{"formula": "Pd5Mg2Sb2", "sg": "P4/mmm, tetragonal", "xc": "r²SCAN", "average volume per atom [Å³/atom]": 18.6}
{"formula": "zuktamrurite (iron diphosphide)", "case": "electron transport", "xc": "r²SCAN + SOC", "remark": "The undoped crystal's own electrons and holes change the coefficient by 10 μV/K or more up to 10¹⁸ per cm³ at 600 K and up to 10²⁰ at 900 K, and the second set's often at heavier doping and lower temperature too. Those values hang on the gap, and on giving electrons and holes the same relaxation time. r2SCAN usually makes a gap too narrow. HSE06 gives these bands a gap of 1.54 eV", "(PF/τ)_max (300 K) [×10¹⁰ W/(m K² s)]": 11, "(PF/τ)_max (600 K) [×10¹⁰ W/(m K² s)]": 32, "(PF/τ)_max (900 K) [×10¹⁰ W/(m K² s)]": 58}
{"formula": "Ga4CdAs4Se", "sg": "R3m, rhombohedral", "case": "T = 600 K", "xc": "r²SCAN", "median group velocity of heat-carrying phonons along the direction of lowest thermal conductivity [km/s]": 1.8, "median lifetime of the phonons responsible for heat conduction along the hardest heat-flow direction [ps]": 18}
{"formula": "SnIn3Ag3S8", "sg": "R-3m, rhombohedral", "xc": "r²SCAN", "hull distance [meV atom⁻¹]": 35, "E_coh [eV per atom]": 3.38, "density ρ [g/cm³]": 5.47, "E_form (SOC) [eV per atom]": -0.531}
{"formula": "CdVO3Cl", "sg": "Pnma", "xc": "r²SCAN shifted to the HSE06 gap", "optical absorption edge at 1 μm⁻¹ (direct transitions only) [eV]": 4.25, "theoretical absorption onset relative to the band gap [eV]": 0.21, "optical absorption edge at 10 μm⁻¹ (direct transitions only) [eV]": 4.37, "α at 589 nm (direct transitions only) [per μm]": 0.00, "ideal PCE at 0.5 μm absorber thickness (direct transitions only) [%]": 0.0}
{"formula": "RhNi3Zr2Si4", "sg": "P-4m2, tetragonal", "xc": "r²SCAN", "per-atom electron population of the occupied Si(3p) states": 3.0, "barycentre of the filled part of the Si 3p band referenced to the Fermi energy [eV]": -4.37}
{"formula": "AgCaSeCl", "sg": "R-3m, rhombohedral", "case": "Cd_{Ag} defect, 1 out of 8", "xc": "r²SCAN+rVV10", "remark": "doubtful: the moment doesn't fit the electron count, so bands are partly filled on this k-mesh", "total magnetic moment per cell [μ_B]": 0.778, "maximum local spin moment [μ_B]": 0.142}
{"formula": "Ir3Rh3Zr2", "sg": "Pmmm, orthorhombic", "xc": "r²SCAN", "product of resistivity and electron mean free path along the least favourable axis [×10⁻¹⁶ Ω m²]": 10.3}
{"formula": "W2C", "sg": "Pbcn", "case": "at 600 K", "xc": "r²SCAN", "cubic-to-harmonic force ratio in percent at classical thermal displacements": 19, "percentage contribution of four-phonon processes to the scattering of heat-carrying phonons": 14, "wave-like tunneling share of κ_L in percent": 1}
{"formula": "alpha-CsReO4", "sg": "I41/amd", "measured": "CsReO4 (orthorhombic H0_4, Pnma): density = 4.99 g/cm³", "xc": "r²SCAN", "density ρ [g/cm³]": 4.94, "signed distance to the hull of all other phases (positive above) [meV atom⁻¹]": 10, "E_coh [eV per atom]": 5.31}
{"formula": "CuAsTeO6", "sg": "P-31c, trigonal", "xc": "HSE06", "theoretical E_g^dir [eV]": 0.30, "theoretical band gap with SOC [eV]": 0.28, "theoretical smallest direct gap including spin–orbit coupling (SOC) [eV]": 0.28}
{"formula": "Li2In2AlGe2As", "sg": "Imm2", "xc": "r²SCAN", "modulus of elasticity in shear [GPa]": 41, "modulus of elasticity in tension [GPa]": 98}
{"formula": "delta′-SrSiO3", "sg": "P21/c", "measured": "SrSiO3 (Pm-3m): bulk modulus = 211 GPa (diamond-anvil cell P-V data)", "xc": "r²SCAN", "bulk elastic modulus [GPa]": 86}
{"formula": "In2Ba6NaO6", "sg": "I4/mmm, tetragonal", "xc": "r²SCAN", "bulk elastic modulus [GPa]": 53}
{"formula": "BaSbAsO6", "sg": "P312, trigonal", "xc": "r²SCAN", "refractive index for light polarized perpendicular to the c axis": 1.855, "refractive index n_c (E ∥ c)": 1.727}
{"formula": "CuNi3Sr2Sb4", "sg": "P-4m2, tetragonal", "xc": "r²SCAN", "hyperbolic window width [eV]": 0.00, "mean imaginary part of the interband dielectric function from 800 to 2500 nm": 25}